SrTiO3 (R-3) by HSE => volume 13.2 A^3/atom [measured: SrTiO3 (Pm-3m): volume = 11.91 Å³/atom (diffraction)]
Hf2ZrTi3Ge2Si (Amm2, No. 38) by MACE-MPA-0 (machine-learned potential) => volume 17.6 A^3/atom
YCo2Cu3 (P6/mmm, No. 191) by GGA-PBEsol => volume 13.6 A^3/atom
NiCuAl2 (R3m, No. 160) by PET-OMat-S (machine-learned potential) => volume 13.0 A^3/atom
ordered Hg0.2Cd0.8Se (R3m, No. 160) by r²SCAN+D4 => volume 28.7 A^3/atom
Ac4RhO7 (C2/m, No. 12) by r²SCAN => volume 17.0 A^3/atom
B2 TiAu (Pm-3m, No. 221) by EAM (force field) => volume 18.1 A^3/atom [measured: volume = 17.23 Å³/atom (diffraction)]
AgCuV2O4 (P-6m2) by r²SCAN (remark: doubtful) => volume 12.0 A^3/atom
Y3Ni6Ga2 (Im-3m, No. 229) by r²SCAN => volume 15.7 A^3/atom
NiAs-type PtSn (P63/mmc) by HSE => volume 20.2 A^3/atom [measured: volume = 19.78 Å³/atom (diffraction)]
InAsTe3 (P21/m, No. 11) by r²SCAN+rVV10 => volume 30.1 A^3/atom
Li3CuF6 (Pna21, No. 33) by r²SCAN => volume 9.7 A^3/atom